DFT results

TbNiSb₂ in P4/nmm by DFT-r2SCAN => spectral reflectance R(λ) at 450 nm 53 %, spectral reflectance R(λ) at 550 nm 41 %, spectral reflectance R(λ) at 633 nm 49 %, spectral reflectance R(λ) at 650 nm 51 %
LiTaTeO₆ in R3 by Boltzmann equation in r2SCAN => ratio of coherence conductivity κc to total lattice thermal conductivity κL at 300 K (BTE with the r2SCAN functional) 2.32 %, κph anisotropy ratio (max/min, 300 K, r2SCAN-BTE) 1.43, lattice contribution to the thermal conductivity along the least conducting axis at 300 K, calculated by solving the BTE with the r²SCAN functional 11.99 W m⁻¹ K⁻¹, average phonon linewidth-to-frequency ratio at 300 K from the Boltzmann transport equation with r2SCAN 1.53 %, average lattice thermal conductivity at 300 K (r2SCAN) 13.7 W m⁻¹ K⁻¹
zinc fluoride (100) (P4₂/mnm) with a zinc tin antimonide (101) (I4̄2d) overlayer by r2SCAN+rVV10 => work per unit area to separate the interface into two free surfaces 0.412 J/m2, d_min (film–substrate) 2.10 Å, interface dipole -0.571 eV
TiZn₂ in P6̄2m by DFT (LDA) (remark: doubtful: it includes the strain energy of another functional's geometry) => formation energy -0.20 eV/atom
lutetium tantalate (LuTaO₄) in P2₁/c by DFT-r2SCAN => atomic volume 12.1 Å^3/atom; vs measured: LuTaO4 (P2/c): volume 11.92 Å³/atom (diffraction)
ScPSe₃S in P1̄ by r2SCAN + SOC => VB spin splitting 0.00 meV, valence-band spin-splitting coefficient α 0.00 eV Å, conduction-band spin splitting 0.00 meV, spin-splitting strength α in the conduction band 0.00 eV Å
TiAl₂Si in I4/mmm, (112) surface by DFT-r2SCAN => γ_surf 1.27 J/m2
PbBrCl in Cmmm, on the lattice of CaBrCl by DFT-PBEsol => lowest zone-centre optic mode frequency (negative when imaginary) -63.05 1/cm
V3Mo3Sb2 in R32, (10-10) surface, 4.1 Å film by DFT-HSE06 (remark: doubtful: it includes the strain energy of another functional's geometry) => γ_surf 1.87 J/m2
Ir₂Pt₇ in P3̄1m by MS-PBEl => DOS within ~0.2 eV of EF 1.569 states/eV per atom
SrIr₂Ga₂ in P4/nmm by DFT-r2SCAN => mean Sr Bader volume 17.2 Å^3, mean Ir Bader volume 24.8 Å^3, mean Ga Bader volume 14.1 Å^3
LaMg₃Pd₂ in C2/m by DFT-r2SCAN => volume-normalised absorption cross-section of a small spherical particle in water over 400–700 nm 29 μm²/μm³, volume-normalised absorption cross-section of a small spherical particle in water over 700–1350 nm 4.0 μm²/μm³
BaFe₂(P₂O₇)₂ in P1̄, temperature: 600 K by r2SCAN+U => phonon thermal conductivity along the a axis 1.8 W m⁻¹ K⁻¹, κ_lat (b axis) 1.7 W m⁻¹ K⁻¹, phonon thermal conductivity parallel to c 1.8 W m⁻¹ K⁻¹
C₂H₁₀F₇N₂Ta in C2/c by r2SCAN+rVV10 => electron effective mass along a 40 m_0
TaV4B6 in Cmmm by DFT-r2SCAN => electronic density of states N(EF) with SO coupling 0.32 per eV per atom, cohesive energy including spin-orbit coupling 6.61 eV/atom
Al₂GeO₄ in Ama2, temperature: 300 K by DFT-r2SCAN => cubic force at classical thermal amplitudes (% of harmonic) 15, 100 × τ_4ph⁻¹/τ_total⁻¹ for heat-carrying modes 11, coherences' conductivity κC as a percentage of total lattice thermal conductivity 3
LaInBi₂ in P4/mmm by r2SCAN+rVV10 => Fermi-level density of states 0.53 per eV per atom
BaSbO2Cl in Cmcm, S on Cl's site by DFT-HSE06 => (1+/1-) level relative to the valence band maximum 1.23 eV, (1+/1-) level's depth below the conduction band minimum 2.75 eV
BaRhGe₂ in Cmcm by DFT-r2SCAN => unscreened plasma energy of the conduction electrons 3.94 eV, lowest bare plasma energy over all polarisations 2.42 eV, lowest volume plasmon energy Ep 11.86 eV, localised surface plasmon Q factor (−ε1/ε2) for 633 nm light 0.27, total solar absorptance of an opaque surface 45 %, T_vis of a 10 nm film 40 %
R-3m NaHoS2(0001) on Fm-3m NaH(100) by r2SCAN+rVV10 => work per unit area to separate the interface into two free surfaces 0.390 J/m2, d_min (film–substrate) 2.15 Å, interface dipole -1.72 eV
Cu2AlBSe4 in I-4, Mg on Al's site, in the growth that favours it most by r2SCAN with HSE06 band edges => midgap formation energy -0.27 eV
Au₂AgSb in Pmmm by DFT-r2SCAN => electronic density of states N(EF) with SO coupling 0.37 per eV per atom
Ni₂Fe₃W(PO₄)₆ in R3 by r2SCAN+U => computed minimum vertical gap between the valence and conduction bands 1.98 eV, computed band gap including spin-orbit coupling 1.88 eV
CaMg₂AsP in P3m1, temperature: 300 K by DFT-r2SCAN => cubic force at classical thermal amplitudes (% of harmonic) 18, 100 × τ_4ph⁻¹/τ_total⁻¹ for heat-carrying modes 6, coherences' conductivity κC as a percentage of total lattice thermal conductivity 1